DFT results

Within r²SCAN, PtCd$_2$Ag$_2$ (space group Cm) is found to have a lattice constant a of 9.164 Å, a lattice constant b of 4.161 Å, a lattice constant c of 6.480 Å, a density of 11.91 g/cm³, a mean distance to the nearest neighbour of 2.851 Å and a β of the conventional cell of 134.1 °.
AgCu (space group P4/nmm) was studied in r²SCAN, where its lattice constant a equals 2.821 Å, its lattice constant c equals 7.225 Å, its density equals 9.901 g/cm³ and its mean distance to the nearest neighbour equals 2.583 Å. In the lab, AgCu (amorphous) shows a density of 9.75 g/cm³ (metallic glass).
spinel CdCr2O4 (space group Fd-3m) was studied in vdW-DF-cx, where its lattice constant a equals 8.582 Å. Experiment gives it a = 8.57 Å (spinel structure).
RhSn$_2$ (space group I4/mcm) was studied in r2SCAN+D4, where its lattice constant a equals 6.412 Å and its lattice constant c equals 5.686 Å. As measured, RhSn2 (I4/mcm) has a = 6.41, c = 5.656 Å (diffraction).
ScIn3Ga2N6 (space group P3m1) was studied in r²SCAN, where its lattice constant a equals 3.415 Å and its lattice constant c equals 16.61 Å.
CdI2-type TiCl$_2$ (space group P$\bar{3}$m1) was studied in r2SCANh, where its lattice constant a equals 3.675 Å and its lattice constant c equals 6.097 Å. Experimentally, TiCl2 (P-3m1) has a = 3.561, c = 5.875 Å.
Within HSE06, Ge$_3$SeTe$_2$ (space group P3m1) (under biaxial strain of +2.4% in the (0001) plane) is found to have a lattice constant a of 4.196 Å, a lattice constant c of 10.47 Å, a density of 5.742 g/cm³, a mean distance to the nearest neighbour of 2.791 Å, a shortest distance from Se to its first shell of neighbours of 2.711 Å and a longest distance from Se to its first shell of neighbours of 3.147 Å.
Within r²SCAN, CaNi$_4$Sn$_6$ (space group I$\bar{4}$2m) is found to have a lattice constant a of 6.746 Å, a lattice constant c of 9.412 Å, a density of 7.653 g/cm³, a mean distance to the nearest neighbour of 2.592 Å and a shortest distance between two atoms of 2.506 Å.